First-principles data

| Compound | Symmetry | System | Theory | Remark | Result | experiment |
|---|---|---|---|---|---|---|
| CaCu9Sn2 | P4/mbm | - | DFT-r2SCAN | - | reflectance (450 nm) 61 %; reflectance (550 nm) 66 %; reflectance (633 nm) 65 %; reflectance (650 nm) 64 % | - |
| ZnInF₆ | R3̄ | [0001]–[11̄00] shear strain: +3.6% | DFT-PBEsol | - | lowest optical phonon at the zone centre (negative if imaginary) 90.18 cm⁻¹ | - |
| ZrGeTe | P4/nmm | - | DFT-r2SCAN | - | field gradient Vzz (Zr) 2.30 ×10²¹ V/m²; field gradient's asymmetry (Zr) 0.00; quadrupole coupling size (Zr) 9.79 MHz; highest NQR line (Zr) 2.94 MHz; field gradient Vzz (Ge) -16.6 ×10²¹ V/m²; field gradient's asymmetry (Ge) 0.00 | - |
| Mn3Pd4Pt | Cmmm | - | DFT-r2SCAN | - | shear modulus 66.6 GPa; Young's modulus 175 GPa; Poisson ratio 0.31; density 11 g/cm³; hydrostatic bulk modulus 157 GPa; universal anisotropy index 0.96 | - |
| lead metaniobate | Pmma | - | DFT-PBEsol | - | energy of formation -2.44 eV per atom | - |
| Sc₁₁Nb₃O₂₄ | P1 | W on the Nb site (W(Nb)), Wyckoff position 1a (0.61, 0.08, 0.78) | r2SCAN with HSE06 band edges | further charges may be stable | transition level above valence band (+1/0) 3.79 eV | - |
| rock-salt strontium telluride | Fm3̄m | based on the r²SCAN-rVV10 crystal structure | G₀W₀@PBE | - | calculated least direct gap 3.86 eV | smallest direct gap = 3.6 eV (optical spectroscopy) |
| SrMgSnSe₄ | Fdd2 | - | r2SCAN+rVV10 | - | energy above hull 4 meV/atom; cohesive energy 3.86 eV/atom; density 4.53 g/cm³; formation energy with spin-orbit coupling -1.287 eV/atom | SrMgSnSe4 (orthorhombic): density = 4.554 g/cm³ (X-ray density) |
| Ga₂PSb | Pmc2₁ | - | PET-MAD-S 1.6 (machine-learned potential) | - | volume 24.2 Å³ per atom | - |
| Cs3(B12H12)Cl | R-3m | - | DFT-r2SCAN | - | mean on site force constant (Cs) 24 N/m; mean on site force constant (B) 444 N/m; mean on site force constant (H) 151 N/m; mean on site force constant (Cl) 19 N/m | - |
| CaPd3Au2 | R-3m | (0001) surface, 7.0 Å film | DFT-PBEsol | - | work function 3.81 eV | - |
| ZrSSe/WSi₂N₄ vdW heterojunction | - | - | r2SCAN+rVV10 with HSE06 band edges | this method failed a lab check: barrier for holes | hole barrier from the lower sheet into the upper 0.651 eV | - |
| Y₆GaSe₃S₂ | C2/m | - | DFT-r2SCAN | - | electrons per atom (filled shells, Y 4d) 2.1; electrons per atom (filled shells, Ga 4s) 1.2; band centre from the Fermi level (filled shells, Ga 4s) -6.41 eV; electrons per atom (filled shells, Ga 4p) 2.6; band centre from the Fermi level (filled shells, Ga 4p) -1.47 eV; electrons per atom (filled shells, Se 4p) 4.6 | - |
| Hg₂(AsO₄)F | C2/c | native O interstitial (Oᵢ), in equilibrium with the host's decomposition products | r2SCAN with HSE06 band edges | - | formation energy with Fermi level at valence band top (charge +2) 1.29 eV; formation energy with Fermi level at valence band top (charge +1) 1.45 eV; formation energy with Fermi level at valence band top (charge 0) 2.42 eV; formation energy with Fermi level at valence band top (charge -1) 4.15 eV; formation energy with Fermi level at valence band top (charge -2) 5.88 eV | - |
| Zn4AsNCl2 | I-4 | - | DFT-HSE06 | - | calculated band gap 2.34 eV | - |
| TlScF₄ | C2/c | - | DFT-r2SCAN | - | electron density of states mass 3.0 m_e; effective density of conduction states at 300 K 1.3e+20 per cm³; distance to the next conduction band 0.05 eV; hole mass 2.3 m_e; hole density of states mass 2.6 m_e; effective density of valence states at 300 K 1e+20 per cm³ | - |